compound, symmetry, system, functional, remark, result, expt.
SrLa2YSe4, P2/m, -, r2SCAN+rVV10, -, average Bader volume of Sr 18.2 Å^3; average Bader volume of La 23.9 Å^3; average Bader volume of Y 16.7 Å^3; average Bader volume of Se 33.9 Å^3, -
C4H6Cl10Si4, P-1, at a pressure of 4 GPa, HSE06+D3(BJ), -, electron band mass 1.25 m₀, -
AgHg2GaS4, I-42m, T = 300 K, r2SCAN, -, frequency at which the normalised accumulated lattice thermal conductivity for 100 nm crystallites reaches 50% 37 cm^-1; frequency at which the normalised accumulated lattice thermal conductivity for 100 nm crystallites reaches 90% 226 cm^-1, -
Co3InC, Pm-3m, -, r2SCAN+SOC, -, Co orbital magnetic moment (spin quantization axis along a) 0.021 Bohr magnetons, -
MnCO3, P2/c, -, r2SCAN+U, -, maximum local spin magnetic moment μ_spin within a sphere 4.28 Bohr magnetons, "MnCO3 (calcite, R-3c): ordered moment = 5 μB (for Mn)"
Mg4ZnGa2, Cmcm, -, r2SCAN, -, average Bader charge of Mg 1.46 e; average Bader charge of Zn -2.22 e; average Bader charge of Ga -1.81 e, -
HfSe5, Cmcm, -, r2SCAN+rVV10, -, single-crystal elastic constant C11 127 GPa; single-crystal elastic constant C12 6.3 GPa; single-crystal elastic constant C13 28.9 GPa; single-crystal elastic constant C22 34.8 GPa; single-crystal elastic constant C23 6.3 GPa; single-crystal elastic constant C33 83.4 GPa, -
La3Pd2Pt7, R-3m, -, r2SCAN, -, La 5d partial density of states at the Fermi level per eV per La atom 0.57; La 4f partial density of states at the Fermi level per eV per La atom 0.067; Pd 4d partial density of states at the Fermi level per eV per Pd atom 0.35; Pt 5d partial density of states at the Fermi level per eV per Pt atom 0.55, -
Ag2HgGeTe4, I-42m, biaxially strained by +1.5% in the (100) plane, rev-vdW-DF2, -, E(ε) − E(0) 1.388 meV/atom; average of the two in-plane principal stresses (tension taken as positive) 0.462 GPa, -
bixbyite In2O3, Ia-3, Si on In's site next to interstitial O, PBE0, -, E(3+/2+) - E_VBM 0.72 eV; E(2+/1+) - E_VBM 1.03 eV; E(1+/1-) - E_VBM 2.61 eV, -
NiRh5In6, P2/m, -, r2SCAN, -, resistivity–mean free path product along the worst axis 20.5 ×10⁻¹⁶ Ω m², -
orthorhombic AgGaS2, -, point defect Eu_{Ag}, r2SCAN with HSE06 band edges, further charges may be stable, number of unpaired electrons per defect of charge +1 7, -
Ba3Fe3TaSi2O14, P321, -, r2SCAN+U, -, onset of opposite-spin states below the top of the valence band 0.23 eV; width of the fully spin-polarized energy window above the CBM 0.10 eV, -
K5ThF9, Cmc21, -, r2SCAN, without LO-TO splitting, highest phonon wavenumber at q = 0 (without LO–TO splitting) 464 cm^-1, -
TmAgSn, P-62m, -, r2SCAN, -, "unscreened Drude plasma energy 1.74 eV; minimum principal-axis bare plasma energy ħω_p,min 1.41 eV; lowest plasmon frequency 13.61 eV; opaque-surface solar absorptance α_sol 50 %; daylight transmittance of a 10 nm film 21 %; hyperbolic spectral bandwidth Δ(ħω) 0.00 eV", -
Zr5Fe4Ag, P4/mmm, -, r2SCAN, -, absorptive part ε_2 of the interband dielectric function averaged from 800 to 2500 nm 44, -
BaPt3, R-3m, -, r2SCAN, -, calculated VBM–CBM gap 0.00 eV, -
"P-3m1 MgBr2(0001) on P-4m2 HgCdTe2(112) [zincblende (110)], fit 3", -, -, r2SCAN+rVV10, -, ideal work of separation (W_sep) 0.147 J/m²; shortest interatomic distance across the interface 3.80 Å; interface dipole Δ -0.0888 eV, -
Cs4VPo4, P42/nmc, -, r2SCAN+rVV10, -, ΔE_f -0.84 eV per atom, -
YPd4Si, Cmmm, -, r2SCAN, -, Y 4d partial density of states at the Fermi level per eV per Y atom 0.46; Pd 4d partial density of states at the Fermi level per eV per Pd atom 0.25; Si 3p partial density of states at the Fermi level per eV per Si atom 0.57, -
Ti2MnVPt4, Cmmm, -, r2SCAN, -, N(E) within ~0.2 eV of E_F 0.634 states/eV per atom; near-E_F spin polarization -9.18 %; largest local magnetic moment (spin contribution) 4.003 Bohr magnetons, -
KYCu2Sb2, P-3m1, -, r2SCAN+rVV10, -, color coordinate L* 70; a* value 6; b* 3; C* 6, -
BaAu, Fm-3m, -, r2SCAN, -, calculated VBM–CBM gap 0.00 eV, -
alpha-MgH2, P42/mnm, at a pressure of 1.5 GPa, PBEsol, -, volume 9.7 A^3/atom, MgH2 (P42/mnm) at ambient pressure: volume = 10.27 Å³/atom (diffraction)